Simulation summary

| compound | symmetry | case | method | V/N [A^3/atom] | lab value |
|---|---|---|---|---|---|
| AgAlSnTe$_4$ | I-4 | - | BEEF-vdW | 35.4 | - |
| Zn$_{16}$ReP$_7$N$_{24}$ | Pm | - | r2SCANh | 10.6 | - |
| SrLa$_2$O$_4$ | Fd-3m | - | r²SCAN | 19.6 | - |
| Cs$_2$K$_2$TiTe$_4$ | C222 | - | PBEsol | 53.7 | - |
| In4Te2SeS | R3m | - | HSE06+D3 | 32.2 | - |
| GaGeSe3 | P-31m | - | r2SCAN+rVV10 | 23.8 | - |
| La$_2$MgNiO$_6$ | R-3 | - | r2SCAN+U | 11.4 | - |
| Cu$_6$InSn | Fm-3m | - | r²SCAN | 13.9 | - |
| stannite-type CuMn$_2$InSe$_4$ | I-42m | - | B3LYP | 26.4 | - |
| tau-phase U$_2$Co$_{21}$B$_6$ | - | - | r²SCAN | 10.1 | volume 10.19 Å³/atom (diffraction) |
| CsAg(NO$_3$)$_2$ | C2/m | - | r²SCAN | 15.7 | - |
| SnGeAs2 | I-42d | - | PBEsol | 23.9 | - |
| Rb$_2$Sr$_2$Au$_3$Bi | R-3m | - | r2SCAN+rVV10 | 31.0 | - |
| NaOsO2F2 | P21/c | - | r²SCAN | 12.5 | - |
| CrPa2O7 | R-3m | - | r²SCAN | 12.1 | - |
| LaMn2SiN | Cmcm | +1.5% uniaxial strain along [100] | r²SCAN | 16.2 | - |